Within SevenNet-l3i5 (machine-learned potential), PdCoFe<sub>2</sub> (P4/mmm) is found to have an isotropic shear modulus μ (Hill approximation) of 52.98 GPa, a VRH Young's modulus of 139.9 GPa, a C11 of 179.5 GPa, a C12 of 67.67 GPa, a C13 of 137.4 GPa and a C33 of 212.7 GPa.
Within rev-vdW-DF2, hcp Zn (P63/mmc) is found to have an isotropic shear modulus of 37.6 GPa, a Young's modulus (isotropic average) of 94.3 GPa, a ν (polycrystalline) of 0.255, a C11 of 190 GPa and a C12 of 53.2 GPa. As measured, it has a shear modulus of 42 GPa (hcp), a Young's modulus of 104.5 GPa (hcp), a Poisson's ratio of 0.25 (polycrystal, 295 K), a C11 of 163.68 GPa (single crystal, 295 K) and a C12 of 36.4 GPa (single crystal, 300 K).
Mg3Ti3In2 (Amm2) was studied in PET-OMat-S (machine-learned potential), where its min. optical phonon freq. at Γ (imag. as negative) equals 88.85 cm-1.
Within r2SCAN+rVV10, a CaAgP(0001) [P-62m]/CaZn<sub>2</sub>P<sub>2</sub>(0001) [P-3m1] stack, coincidence cell 2 is found to have a work of separation W<sub>sep</sub> of 0.772 J/m^2, a shortest film–substrate distance of 2.28 Å and an interface dipole Δ of -1.07 eV.
Within r2SCAN+rVV10, UBaP<sub>2</sub>S<sub>8</sub> (P4<sub>2</sub>/mbc) is found to have an effective electron mass in the c direction of 11 m₀.
Within PET-OMat-S (machine-learned potential), Yb<sub>4</sub>SiSe<sub>3</sub> (Cmmm) is found to have a V/N of 23.0 Å^3/atom.
The (10-11) facet of Pt<sub>4</sub>Zr<sub>3</sub> (R-3) (top layer a half-occupied layer of Zr<sub>2</sub>Pt, then Pt) was studied in r²SCAN, where its directionally averaged tensile surface stress equals 1.6 N/m.
Within r²SCAN, SnTa<sub>3</sub>P<sub>6</sub>O<sub>24</sub> (R3) is found to have a rigidity modulus of 43.6 GPa, a tensile modulus of 108 GPa, a Poisson ratio (ν) of 0.24, a mass density of 4.22 g/cm3, a bulk modulus of 64.8 GPa and an A<sub>U</sub> of 1.8.
Within r²SCAN, Tm<sub>2</sub>O<sub>2</sub>CN<sub>2</sub> (P-3m1) is found to have a low-frequency dielectric constant of 10.7.
NbTi<sub>2</sub>P<sub>2</sub> (P4/mbm) was studied in r²SCAN, where its V/N equals 14.7 Å^3/atom.
Within r2SCAN+rVV10, orthorhombic SnSe (Pnma) is found to have a bulk elastic modulus of 31 GPa. When it is measured, the bulk modulus is 31.1 GPa (alpha-SnSe, GeS type, orthorhombic Pnma, synchrotron powder XRD in DAC).
CrGa<sub>4</sub>Fe<sub>3</sub>Sr<sub>8</sub>P<sub>4</sub>O<sub>12</sub> (P-42m) was studied in r²SCAN, where its mass density equals 5.27 g/cm3, its ΔE vs. competing phases equals 96 meV/atom, its E<sub>coh</sub> equals 4.94 eV per atom and its electronic density of states at the Fermi level N(E<sub>F</sub>) equals 0.05 per eV per atom.
Within GAM, Ir<sub>5</sub>Mo (Cmmm) is found to have a N(E) within ~0.2 eV of E<sub>F</sub> of 0.782 states/eV per atom, an isotropic shear modulus μ (Hill approximation) of 226.1 GPa, a VRH Young's modulus of 546.3 GPa, a Poisson's ratio (Hill) of 0.208, a longitudinal sound velocity v<sub>l</sub> (polycrystalline) of 5.510 km s⁻¹ and a transverse elastic wave velocity in the polycrystal of 3.345 km s⁻¹.
Within r²SCAN, the point defect V<sub>Ru</sub><sup>×</sup> in RuLiGe<sub>4</sub> (I4/mcm) is found to have a change in net magnetic moment per vacancy of 0.00 μ_B.
NH<sub>4</sub>FeBr<sub>3</sub> (P1) was studied in r2SCAN+U+rVV10, where its average electron effective mass equals 6.20 m₀.
The (100) facet of A15 IrCr<sub>3</sub> (top layer Cr, then Cr<sub>2</sub>Ir) was studied in r²SCAN, where its work function equals 3.99 eV.